DFT results

When CsCl-type LuAu is calculated with PBEsol (remark: without LO-TO splitting), the top optical phonon is 91 cm⁻¹. We ran SevenNet-0 (machine-learned potential) on trigonal Ti4V2CN [No. 164] (remark: without LO-TO splitting) and found that its top optical phonon is 590 cm⁻¹. We ran r2SCAN+rVV10 on monoclinic PdSiSe3 [No. 12] (remark: without LO-TO splitting) and found that its top optical phonon is 463 cm⁻¹. We ran PET-OMAD-S (machine-learned potential) on cubic Li2AuSn [No. 216] (remark: without LO-TO splitting) and found that its top optical phonon is 344 cm⁻¹. When cubic MgTiRhGa [No. 216] is calculated with r2SCAN+rVV10 (remark: without LO-TO splitting), the top optical phonon is 345 cm⁻¹. When trigonal CaThF6 [No. 150] is calculated with HSE06 (remark: without LO-TO splitting), the top optical phonon is 504 cm⁻¹. We ran PET-OMAD-S (machine-learned potential) on rock salt LiF (remark: without LO-TO splitting) and found that its top optical phonon is 288 cm⁻¹. In experiments on it, the highest zone-centre phonon is 305.2 cm⁻¹. When rock salt CsF [No. 225] (at 1 GPa) is calculated with PET-OMAD-S (machine-learned potential) (remark: without LO-TO splitting), the top optical phonon is 127 cm⁻¹. In experiments on CsF (Fm-3m), the highest zone-centre phonon is 127 cm⁻¹ (film, far-infrared transmission). When tetragonal LaAgSb2 [No. 129] (at 8 GPa) is calculated with PBEsol (remark: without LO-TO splitting), the top optical phonon is 189 cm⁻¹. In experiments on LaAgSb2 (P4/nmm) at ambient pressure, the highest zone-centre phonon is 151 cm⁻¹ (single crystal, 295 K, Raman). We ran r²SCAN on cubic Ti3AlGe [No. 221] (remark: without LO-TO splitting) and found that its top optical phonon is 492 cm⁻¹. We ran PBEsol on nickeline (NiAs) [P63/mmc] (-0.75% uniaxial strain along [0001]) (remark: without LO-TO splitting) and found that its top optical phonon is 309 cm⁻¹. We ran PBEsol on monoclinic ordered Ta0.5Nb0.5Mo [No. 10] (remark: without LO-TO splitting) and found that its top optical phonon is 242 cm⁻¹. We ran r²SCAN on Ra2YSbO6 [Fm-3m] (remark: without LO-TO splitting) and found that its top optical phonon is 722 cm⁻¹. We ran PBE on rhombohedral ordered Mg0.5Hg0.5Se [No. 160] (remark: without LO-TO splitting) and found that its top optical phonon is 258 cm⁻¹. When monoclinic As3Sb [No. 6] (at 1 GPa) is calculated with PBEsol (remark: without LO-TO splitting), the top optical phonon is 211 cm⁻¹. When trigonal BeCdSSe [No. 156] (-2.4% biaxial strain in the (0001) plane) is calculated with PBEsol (remark: without LO-TO splitting), the top optical phonon is 519 cm⁻¹.